Computed values

## rhombohedral NdOF
r2SCAN meta-GGA results
E<sub>form</sub>: -4.1 eV atom⁻¹
experiment: formation enthalpy -1202 kJ/mol (powder, 298 K, oxide melt drop solution calorimetry)

## SrCaICl3 (P21)
r2SCAN meta-GGA results
electronic dielectric constant: 3.25